- TaRuNiAl (P4mm): PBEsol average volume per atom 13.8 Å^3/atom
- CsCl-type potassium hydride, carriers: holes: full matrix elements in PBEsol, on HSE06's bands hole mobility calculated with full matrix elements 220 cm2/V·s
- rhombohedral Zn2AsBr (R3m, #160), atomically thin sheet, N = 2 layers: PBE+D3(BJ) energy of cleavage 0.32 J/m^2
- hexagonal ZnBaSi (P-6m2, #187): r2SCAN formation energy -0.47 eV atom⁻¹
- hexagonal Zn5Li4Si3 (P-6m2, #187): r²SCAN+rVV10 density 4.26 g/cm^3, cohesive energy (E_coh) 2.58 eV atom⁻¹, density of states at the Fermi energy 0.209 per eV per atom
- cubic Pd2LuSb (Fm-3m, #225): r2SCAN slope of wavenumber versus pressure for the highest mode at the Brillouin zone centre 2.33 cm⁻¹ per GPa, Gruneisen parameter of the highest-frequency Gamma-point phonon 2.24, Raman pressure coefficient ∂ω/∂p (highest-frequency Raman line) 2.64 cm⁻¹ per GPa, min. mode Gruneisen parameter at Γ (wavenumbers over 50 cm⁻¹) 2.24, B (hydrostatic compression) 122 GPa, highest Γ-point phonon frequency without LO–TO splitting 127 cm^-1
- orthorhombic silver nitrite (Imm2, #44): HSE06 theoretical energy gap 2.88 eV
- orthorhombic TiGeSi2O8 (Imm2, #44): MS2 electron effective mass m* 1.39 m_e
- MgTi5N6 (C2/m): r2SCAN total magnetic moment per atom 0.00 μB per atom
- orthorhombic niobium pentoxide (Cmmm, #65), +1.6% [100] uniaxial strain, lateral dimensions fixed: HSE06@PBE theoretical energy gap 3.36 eV; vs measured: unstrained Nb2O5 (phase not stated): band gap = 3.41 eV
- tetragonal ordered Ta0.5Nb0.5C (P4/mmm, #123): PBE C13 142.2 GPa, C33 663.1 GPa, C44 167.0 GPa, polycrystalline Poisson's ratio ν (Hill average) 0.236, vL (polycrystal) 7.275 km s⁻¹, speed of sound (shear waves, polycrystal) 4.277 km s⁻¹
- rhombohedral ordered NdAl0.5Ga0.5O3 (R-3, #148), -1.5% (0001) biaxial strain: PBEsol largest atomic spin magnetic moment 2.830 μ_B, strain energy 6.798 meV atom⁻¹, average in-plane normal stress (+ tensile, − compressive) -6.399 GPa
- CsCl-type GaRu, P = 3 GPa: r2SCAN density of states within about 0.2 eV of the Fermi energy 0.835 states/eV per atom, mean magnitude of the group velocity on the Fermi surface 5.037 10⁵ m/s
- TiO2 (Fd-3m): HSE06 theoretical energy gap 3.29 eV; vs measured: TiO2 (phase not stated): band gap = 3.0 eV (bulk)
- cubic ScCuCs2I6 (Fm-3m, #225): a fit to the RPA's screening (on r²SCAN's bands) range-separation parameter 1.16 Å⁻¹
- tetragonal CuPtPd (I4mm, #107): r2SCAN average volume per atom 13.9 Å^3/atom
- monoclinic Re2Gd2Ge2C (C2/m, #12): r2SCAN density 11.18 g/cm^3, energy relative to competing phases 2 meV atom⁻¹, cohesive energy (E_coh) 6.06 eV atom⁻¹, density of states at the Fermi energy 0.46 per eV per atom
- hexagonal Pt2AgTi (P-6m2, #187): PBEsol Debye temperature (elastic) 258.8 K
- hexagonal PtUAs (P6_3mc, #186): r2SCAN exothermicity of the reaction with ice 1.93 eV per molecule
- orthorhombic lead selenide (Cmcm, #63): r²SCAN with spin-orbit coupling signed inversion gap at the r2SCAN level (positive if normal, negative if inverted) 1.76 eV
- Pd5CdSe (P4/mmm): r2SCAN spectral bandwidth of optical hyperbolicity 0.00 eV, chroma √(a*² + b*²) 3, color coordinate L* 81, CIELAB red–green component 1, b* component in CIE L*a*b* color space 2, minimum plasma frequency over polarization directions 3.02 eV
- tetragonal Al2CuTi (P4/mmm, #123): r²SCAN, from the Fermi surface average plasma frequency ωp 4.62 eV
- trigonal SnAg (P-3m1, #164), using the AgAl cell parameters: r2SCAN (remark: doubtful) density of states within about 0.2 eV of the Fermi energy 0.358 states/eV per atom, mean magnitude of the group velocity on the Fermi surface 10.52 10⁵ m/s
- hexagonal potassium tetrasilicate (P6_3/m, #176), temperature: 300, bands: hse06, carriers: holes, doping: 19: AMSET (r²SCAN's bands fitted to HSE06's, with spin-orbit coupling) p-type carrier mobility at 300 K computed with AMSET 3 cm2/V·s, hole mobility μh at 300 K along the second-highest-mobility axis (AMSET) 2 cm2/V·s, polar optical phonon (POP) fraction of intrinsic hole scattering at 300 K 97 %, polar optical phonon scattering rate of holes in the pure crystal at 300 K 195.7 per ps, AMSET-calculated mobility at 300 K for a hole concentration of 10¹⁹ cm⁻³ 3 cm2/V·s, σ (p = 10¹⁹ cm⁻³, 300 K, AMSET) 5 S/cm
- cubic HfK2TeO6 (Fm-3m, #225): r2SCAN hydrogenic donor binding energy 33.04 meV, hydrogenic donor radius 13.8 Å, static dielectric constant for point-charge screening 15.6
- orthorhombic FeY6Sb2 (Pmm2, #25): r2SCAN average volume per atom 27.6 Å^3/atom; vs measured: FeY6Sb2 (P-62m): volume = 26.85 Å³/atom (diffraction)
- tetragonal PbCd2S3 (I-4m2, #119), using the Cd2HgS3 cell parameters: HSE06@PBE theoretical energy gap 1.82 eV
- hexagonal beta-copper(I) thiocyanate: r²SCAN, of the electrons alone refractive index 2.142, birefringence Δn 0.563
- fcc titanium: PBEsol C44 59.22 GPa, polycrystalline Poisson's ratio ν (Hill average) 0.353, vL (polycrystal) 5.865 km s⁻¹, speed of sound (shear waves, polycrystal) 2.796 km s⁻¹, Debye temperature (elastic) 367.1 K; vs measured: Ti (P63/mmc): Poisson's ratio = 0.34 (>99% purity), transverse speed of sound = 3182 m/s (293 K); Ti (hcp, P63/mmc): longitudinal speed of sound = 6260 m/s; Ti (phase not stated): Debye temperature = 420 K (low temperature limit)
- CsAgRe2O8 (P-3m1): HSE06 formation energy -1.57 eV atom⁻¹
- tetragonal Cu5KTe4 (I4mm, #107): r²SCAN+rVV10 formation energy -0.26 eV atom⁻¹
- tetragonal lead bromochloride (P4/nmm, #129): r2SCAN density 5.934 g/cm^3, mean nearest-neighbor separation 2.909 Å, lattice parameter a 4.924 Å, avg. NN distance at the Br site (4 neighbors) 3.083 Å